We ran r²SCAN on Li3Cu2P2 (R-3m) and found that its enthalpy of formation is -0.5 eV per atom.
We ran HSE on RhPSe (R3) and found that its calculated min. direct gap is 2.21 eV.
When MgPtGe (F-43m) is calculated with GGA-PBEsol, the total magnetic moment per atom is 0.0 μ_B/atom.
When zinc-blende BeSe (F-43m) is calculated with GW (G0W0 from PBE), the calculated band gap is 3.7 eV. In experiments on it, the band gap is 4.0 eV.
We ran r²SCAN on KI2 (Cmme) and found that its mean atomic volume is 45 Å^3/atom.
When Fe2AlB2 (P4/mbm) is calculated with r²SCAN, the crystallographic density D_x is 6.05 g cm⁻³, the formation energy with respect to competing phases is 18 meV/atom, the E_coh is 5.36 eV per atom and the total DOS at the Fermi energy is 0.10 per eV per atom.
When PbBiO2Br (Cmcm) is calculated with r²SCAN, the crystallographic density D_x is 8.39 g cm⁻³, the formation energy with respect to competing phases is -63 meV/atom and the E_coh is 3.76 eV per atom.
When ThNiSi (I41md) is calculated with r²SCAN, the bulk modulus K is 128 GPa.
When Ta4NiBe (I422) is calculated with r²SCAN, the mean atomic volume is 15 Å^3/atom.
We ran GGA-PBE on MgZnO2 (P3m1) (+1% biaxial strain in the (0001) plane) and found that its static ε_r is 8.
When LiCu(CN)2 (P3m1) is calculated with r²SCAN, the crystallographic density D_x is 2.87 g cm⁻³, the formation energy with respect to competing phases is 326 meV/atom and the E_coh is 5.04 eV per atom.
We ran r2SCAN+rVV10 on K4BaP2 (R3m) and found that its total magnetic moment per atom is 0.0 μ_B/atom.
We ran r²SCAN on L10-ordered MnIr and found that its mean atomic volume is 14 Å^3/atom. Experiment gives it a volume of 13.53 Å³/atom (diffraction).
When CsBaNb2S6 (P-3m1) is calculated with r²SCAN, the total magnetic moment per atom is 0.0 μ_B/atom.
When ordered Ga0.5Al0.5P0.5Sb0.5 (Pmm2) (ε_[010] = -1.2%, uniaxial) is calculated with HSE (remark: doubtful: the step to a band edge, which was taken from another method's bands, may not hold here), the calculated band gap is 0.9 eV.
When cubic CdS (F-43m) (at 2 gigapascals) is calculated with GGA-PBEsol, the lattice parameter a is 5.765 Å, the crystallographic density D_x is 5.008 g cm⁻³, the mean NN distance is 2.496 Å, the smallest first-neighbour distance of cadmium is 2.496 Å, the d_max from Cd to its first coordination shell is 2.496 Å and the volumetric change is -2.956 %. Experiment gives CdS (cubic, F-43m) at ambient pressure a = 5.82 Å (X-ray diffraction) and a density of 4.82 g/cm³.